First-principles data

r2SCAN+U+rVV10 run on Fe2TcI8 [C2/m] finished: nearest neighbours (Fe–I) = 2.55 Å, nearest neighbours (Tc–I) = 2.74 Å
DFT-HSE06 run on hexagonal RbTlSc₂S₄ [P-6m2] finished: calculated smallest direct gap = 3.235 eV
DFT-PBEsol run on rhombohedral Ba₂GaAl [R3m] finished: volume = 38.4 Å³ per atom
DFT-r2SCAN run on CaZrCo4P4 [P4/mmm] finished: field gradient Vzz (Ca) = -0.72 ×10²¹ V/m², field gradient's asymmetry (Ca) = 0.00, quadrupole coupling size (Ca) = 0.714 MHz, highest NQR line (Ca) = 0.153 MHz, field gradient Vzz (Zr) = -4.07 ×10²¹ V/m², field gradient's asymmetry (Zr) = 0.00
r2SCAN+U run on orthorhombic CaV₂O₄ [Fddd] finished: density = 4.07 g/cm³, energy above competing phases = 77 meV/atom
r2SCAN with HSE06 band edges run on hexagonal tungsten bronze-type AlF₃, Ge_Al, Wyckoff 8d, x = 0.25, y = 0.25, z = 0, optimal growth conditions for forming this defect finished: formation energy with Fermi level at valence band top (charge +1) = -4.46 eV, formation energy with Fermi level at valence band top (charge 0) = 2.03 eV, formation energy with Fermi level at valence band top (charge -1) = 8.53 eV
MACE-MPA-0 (machine-learned potential) run on V7Ge [Pm-3] finished: lowest optical phonon at the zone centre (negative if imaginary) = 108.1 cm⁻¹
SevenNet-0 (machine-learned potential) run on tetragonal Ti₂IrSi₂ (100) [P4/mbm], 6.1 Å thick finished: surface energy = 1.80 J/m²
BEEF-vdW run on monoclinic Co₂NiIn₃ [C2/m] finished: density of states within about 0.2 eV of the Fermi level = 0.734 states/eV per atom
DFT-r2SCAN run on NiRh3Ir3 [P63/m] finished: states at the Fermi level = 1.28 per eV per atom
DFT-r2SCAN run on tetragonal Sc₅CSe₄ [I4/m] finished: field gradient Vzz (C) = 2.05 ×10²¹ V/m², field gradient's asymmetry (C) = 0.00, field gradient Vzz (Se) = 2.99 ×10²¹ V/m², field gradient's asymmetry (Se) = 0.23
DFT-r2SCAN run on rhombohedral K₄OsO₆ [R-3c] finished: bulk modulus = 34 GPa
MACE-MPA-0 (machine-learned potential) run on rhombohedral In₃Ga₂As₅ [R3m] (remark: without LO-TO splitting) finished: top optical phonon = 242 cm⁻¹ [observed: In0.6Ga0.4As (alloy, F-43m): highest zone-centre phonon 255 cm⁻¹ (far-infrared reflectivity)]
r2SCAN+rVV10 run on Cs2MnSnTe4 [Fddd] finished: distance to the next valence band of its spin = 0.00 eV
DFT-r2SCAN run on Mg2TiAl5 [I4/mmm] finished: width of hyperbolic range = 0.00 eV, mean interband ε2 from 800 to 2500 nm = 46
DFT-HSE06 run on monoclinic Cd₂P₃Cl [C2/c] finished: calculated least direct gap = 2.36 eV, calculated band gap with spin-orbit coupling = 1.91 eV [observed: band gap 1.87 eV (powder)]
DFT (LDA) run on orthorhombic Mn₂IrO₄ [Imma], Imma configuration, 46% heteroatomic pairs (remark: not the ground state) finished: net moment = 1.26 μB per atom
DFT-PBEsol run on triclinic Na₃LiH₄S₄ [P1] finished: lowest optical phonon at the zone centre (negative if imaginary) = 64.45 cm⁻¹, mean electronic relative permittivity = 2.812, long-wavelength refractive index (mean over directions) = 1.677
r2SCAN+rVV10 shifted to the HSE06 gap run on RaSrS2 [R-3m] finished: onset of direct absorption at 1 per μm = 3.52 eV, calculated onset above band gap = 0.25 eV, onset of direct absorption at 10 per μm = 3.76 eV, direct absorption at 589 nm = 0.00 per μm, efficiency of an ideal solar cell 0.5 μm thick by direct absorption = 1.1 %
PBEsol+DMFT run on Ru2Ir3Ag3 [Pmm2], on the lattice of Ru2Co3Ag3 finished: largest lasting moment of a d shell in the paramagnet = 0.313 μB, largest instantaneous moment of a d shell = 1.573 μB, mass enhancement of the quasiparticles = 1.169
LAK run on rock-salt ZrC finished: volume = 13.4 Å³ per atom [observed: volume 12.98 Å³/atom (298 K, diffraction)]
r2SCAN+rVV10 run on triclinic C₈H₁₂FNO₄S [P-1] finished: electrons per atom (filled shells, N 2p) = 3.3, band centre from the valence band top (filled shells, N 2p) = -4.73 eV, electrons per atom (filled shells, S 3p) = 1.4, band centre from the valence band top (filled shells, S 3p) = -7.53 eV, electrons per atom (filled shells, F 2p) = 5.3, band centre from the valence band top (filled shells, F 2p) = -6.39 eV
HISS run on monoclinic Nb₂PdS₄ [C2/m] finished: volume = 17.7 Å³ per atom
DFT-r2SCAN run on Hf2ON2 [P1] finished: cohesive energy with spin-orbit coupling = 7.36 eV/atom